| Formula | Symmetry | Case | Functional | Remark | Result |
|---|---|---|---|---|---|
| LaCuAu4Al2 | R-3m, rhombohedral | - | r2SCAN meta-GGA | - | elastic constant (C11) 183 GPa; elastic constant (C12) 93.5 GPa; elastic constant (C13) 77.6 GPa; elastic constant (C33) 143 GPa; elastic constant (C44) 36.8 GPa; elastic constant (C14) -19.9 GPa |
| Hf2Ti2N3 | Imm2, orthorhombic | - | OFR2 | doubtful: it includes the strain energy of another functional's geometry | formation energy -1.7 eV/atom |
| Ga–Ge–S glass (20 at.% Ga, 18 at.% Ge and 62 at.% S) | - | - | r2SCAN+rVV10 | a learned potential made the glass | harmonic heat capacity (500 K) 0.509 J/(g K); harmonic heat capacity (600 K) 0.516 J/(g K) |
| BaNi4As3 | P4/mmm, tetragonal | - | r2SCAN meta-GGA | - | volume 17 Å³/atom |
| HfTa2Mn9 | R-3m, rhombohedral | - | r2SCAN meta-GGA | - | formation energy 0.0 eV/atom |
| Pb2HgO2(SO4) | P-1, triclinic | - | r2SCAN+rVV10 | - | electron density of states mass 0.77 m_e; effective density of conduction states at 300 K 1.7e+19 per cm³; distance to the next conduction band 0.46 eV; hole mass 2.8 m_e; hole density of states mass 4.6 m_e; effective density of valence states at 300 K 2.5e+20 per cm³ |
| Sc3PtGaAl2Ge2 | Amm2 | - | r2SCAN meta-GGA | - | states at the Fermi level 0.46 per eV per atom |
| TlGe3TaO9 | P-6c2, hexagonal | at 300 K | r2SCAN meta-GGA | - | median speed (heat carriers) 1.6 km/s |
| La2MnGe4 | Amm2 | - | r2SCAN meta-GGA | - | electrons per atom (filled shells, Ge 4s) 1.4; band centre from the Fermi level (filled shells, Ge 4s) -8.36 eV; electrons per atom (filled shells, Ge 4p) 2.8; band centre from the Fermi level (filled shells, Ge 4p) -2.47 eV |
| Sr2Si5N8 | Cc, monoclinic | - | an estimate of Ce³⁺'s light (PBEsol ΔSCF and a learned potential's force constants) | - | estimated Stokes shift of Ce³⁺ 0.35 eV; estimated width of each of Ce³⁺'s two emission bands at 300 K 239 meV |
| Cu8SnGe | P422, tetragonal | - | DFT (PBEsol) | - | bulk modulus 125 GPa |
| TiFeRuRh | F-43m | - | r2SCAN meta-GGA | - | colour CIELAB (L*) 81; colour CIELAB (a*) 3; colour CIELAB (b*) -3; colour CIELAB (C*) 4 |
| HfPd6Au | P4/mmm, tetragonal | - | r2SCAN meta-GGA | - | colour CIELAB (L*) 79; colour CIELAB (a*) -2; colour CIELAB (b*) -5; colour CIELAB (C*) 5 |
| Pt3Sn2Ge2 | C2/m, monoclinic | Mössbauer signal from 119Sn nuclei | r2SCAN meta-GGA | - | isomer shift against CaSnO3 or SnO2 (Sn) 2.07 mm/s; quadrupole splitting (Sn) 0.72 mm/s; field gradient Vzz (Sn) -8.43 ×10²¹ V/m²; field gradient's asymmetry (Sn) 0.41 |
| NbCo2Pb | Fm-3m, cubic | - | SCAN | - | density of states within about 0.2 eV of the Fermi level 0.330 states/eV per atom; mean Fermi velocity 3.512 10⁵ m/s; spin polarisation near the Fermi level 91.31 %; largest spin moment on one atom 1.459 μB |
| Sr7Hf(BO3)6 | R-3, rhombohedral | vacant oxygen site (Va_O), site 18f at 0.01 0.74 0.8, in the growth that favours it most | r2SCAN with HSE06 band edges | - | formation energy with Fermi level in mid gap 1.61 eV |
| perovskite GdGaO3 | - | - | r2SCAN meta-GGA | - | largest atomic moment 6.86 μB; magnetisation 0.00 T; lead of parallel spins over the best other order -2 meV per magnetic atom |
| CuZn2GaS4 | I-42m | - | r2SCAN meta-GGA | - | mean on site force constant (Cu) 64 N/m; mean on site force constant (Zn) 111 N/m; mean on site force constant (Ga) 182 N/m; mean on site force constant (S) 164 N/m |
| ZrS2 | P6_3mc, hexagonal | +3% uniaxial strain along [11-20], other dimensions held | r2SCAN meta-GGA | - | calculated smallest direct gap 1.800 eV |
| pyroxmangite (MnSiO3) | - | - | r2SCAN+U | - | electron mass (at 44° from the normal to the ac plane) 0.44 m_e; electron mass (at 19° from a) 0.46 m_e; electron mass (at 40° from c) 0.48 m_e |
| YZrSb2 | R-3m, rhombohedral | - | r2SCAN+rVV10 | metallic, and in good metals electrons carry most of the heat | bulk over shear modulus 1.86; longitudinal sound speed 4.63 km/s; transverse sound speed 2.59 km/s; mean sound speed 2.89 km/s; Debye temperature 287 K; minimum lattice thermal conductivity 0.61 W/(m K) |
| Ca2YNi9 | R-3m, rhombohedral | - | r2SCAN+SOC | - | spin magnetisation 0.17 T |
| cubic BaZrO3 | - | aluminum substituting for zirconium (Al_Zr), in the growth that favours it most | r2SCAN with HSE06 band edges | - | formation energy with Fermi level at valence band top (charge +1) 0.99 eV; formation energy with Fermi level at valence band top (charge 0) 1.78 eV; formation energy with Fermi level at valence band top (charge -1) 2.69 eV |
| ScMgCu2Ga2 | P-3m1 | - | r2SCAN meta-GGA | - | resistivity times mean free path along worst axis 13.2 ×10⁻¹⁶ Ω m² |